First-principles data

Formula; Symmetry; System; Theory; Remark; Result; observed
ZnBa2TeO6; Fm-3m, no. 225; -; an optimally tuned hybrid with spin-orbit coupling; -; calculated band-gap energy 3.22 eV; ZnBa2TeO6 (12-layer polytype, R-3m): band gap = 3.52 eV (powder, UV-visible absorption)
Nd2N; R-3m, no. 166; -; r2SCAN+rVV10; -; exfoliation energy (E_exf) 115.02 meV Å⁻²; -
C4H6ClCuN10; P2/c, no. 13; holes; r2SCAN + spin-orbit coupling; "The undoped crystal's own electrons and holes change the coefficient by 10 μV/K or more up to 10¹⁸ per cm³ at 300 K, up to 10²⁰ at 600 K and up to 10²⁰ at 900 K, and the second set's often at heavier doping and lower temperature too. Those values hang on the gap, and on giving electrons and holes the same relaxation time. r2SCAN usually makes a gap too narrow. HSE06 gives these bands a gap of 1.34 eV; The holes are so heavy that they may hop rather than move in bands, which the calculation assumes"; "Seebeck coefficient α for a doping density of 1e+18/cm³ at 600 K 230 μV K⁻¹; Seebeck coefficient α for a doping density of 1e+19/cm³ at 600 K 287 μV K⁻¹; Seebeck coefficient α for a doping density of 1e+20/cm³ at 600 K 340 μV K⁻¹; Seebeck coefficient α for a doping density of 1e+21/cm³ at 600 K 147 μV K⁻¹"; -
CoMn3Hf2; R-3m, no. 166; -; r²SCAN; -; "magnitude of the Hf spin magnetic moment with spin-orbit coupling 0.69 μB; magnitude of the Mn spin magnetic moment with spin-orbit coupling 3.04 μB; magnitude of the Co spin magnetic moment with spin-orbit coupling 1.42 μB; spin contribution to the total magnetic moment with SOC 8.09 μB per formula unit"; -
AlRuMn2; F-43m, no. 216; -; r2SCAN+DMFT at 600 K with a fixed double counting, paramagnetic; -; "energy gap from paramagnetic DMFT 0.0 eV; max. local √⟨m_z²⟩ (DMFT) 3.29 μB; DMFT persistent local moment 2.97 μB"; -
Zr3Te; Amm2; -; GGA-PBEsol; -; bulk modulus B_0 97 GPa; -
SrCaPt2Ga2; P-3m1; -; r²SCAN; -; "average atomic basin volume of strontium from Bader analysis 19.3 Å^3; average atomic basin volume of calcium from Bader analysis 13.2 Å^3; average atomic basin volume of platinum from Bader analysis 31.7 Å^3; average atomic basin volume of gallium from Bader analysis 19.4 Å^3"; -
AuK5P2; P63/mmc, no. 194; gold-site barium (Ba_Au), at the allowed chemical potentials that minimize its formation energy; r2SCAN+rVV10 with HSE06 band edges; further charges may be stable; defect formation energy at the valence band maximum (q = +1) 0.95 eV; -